Computed values

* La4Cu4O4SSe3 (space group P4mm), +0.8% uniaxial strain along [110]: DFT (PBEsol) volume 17.2 Å^3/atom
* Ga2 N4 W1 (space group P4$_{1}$22): r2SCAN meta-GGA volume 10.9 Å^3/atom
* Ta2WPt (space group Ama2): EAM (force field) volume 17.5 Å^3/atom
* B2 K4 Li1 Na1 P4 (space group Cm), external pressure of 3 GPa: DFT-LDA volume 21.7 Å^3/atom
* Au1 Rb1 S2 Se1 (space group C2/c): r²SCAN+rVV10 volume 27.5 Å^3/atom
* manganese monogermanide (MnGe) (space group P4/mmm): r2SCAN meta-GGA volume 15.2 Å^3/atom
* Ba1 Ca2 Ir1 La1 (space group P4/mmm): r2SCAN meta-GGA volume 37.7 Å^3/atom
* Fe7 Ge1 (space group I4/mmm): r2SCAN meta-GGA volume 12.1 Å^3/atom
* sulphur dioxide (SO$_{2}$) (space group Aea2): r²SCAN+U+rVV10 volume 17.0 Å^3/atom; vs experimental value: volume 18.45 Å³/atom (143 K, diffraction)
* Co4 Pt3 (space group I4/mmm): r2SCAN meta-GGA volume 12.9 Å^3/atom
* NaFeF3 (space group Cmcm): r²SCAN+U volume 11.7 Å^3/atom; vs experimental value: volume 11.95 Å³/atom (300 K, diffraction)
* Eu1 Lu2 S3 (space group P-3m1): r2SCAN meta-GGA volume 20.9 Å^3/atom
* Cu1 Ni4 Pt3 (space group Pmm2): DFT (PBEsol) volume 12.4 Å^3/atom
* C$_{20}$H$_{16}$Br$_{2}$ (space group P-1), (001)-plane biaxial strain: -1.5%: HSE06+D3 volume 10.5 Å^3/atom; vs experimental value: unstrained C20H16Br2 (P-1): volume 10.60 Å³/atom (133 K, diffraction)
* Pd1 Pt5 Zn2 (space group Pbam): r2SCAN meta-GGA volume 14.7 Å^3/atom
* N1 Sc2 (space group P6$_{3}$mc): DFT (PBEsol) volume 15.7 Å^3/atom
* Al3 Ge1 Mn1 (space group Cmcm): r2SCAN meta-GGA volume 15.9 Å^3/atom
* Ti0.25Hf0.75B2 (space group P6/mmm), random alloy: r2SCAN meta-GGA volume 9.6 Å^3/atom
* Cl6 Cs2 Tl1 W1 (space group Fm-3m): r²SCAN+U+rVV10 volume 32.2 Å^3/atom
* Ni1 P2 V1 (space group Pnma): r2SCAN meta-GGA volume 12.2 Å^3/atom
* ZrAs (space group P63/mmc), started as NiAs type: MS1 volume 20.8 Å^3/atom
* 2H-niobium diselenide (space group P6$_{3}$/mmc): HSE06+D3(BJ) volume 20.5 Å^3/atom; vs experimental value: volume 21.44 Å³/atom (diffraction)
* Ga2 Ge1 Se1 (space group R3m): HSE06 hybrid DFT volume 24.3 Å^3/atom
* Ti$_{3.667}$V$_{1.333}$Te$_{4}$ (space group I4/m), random alloy: r2SCAN meta-GGA volume 23.1 Å^3/atom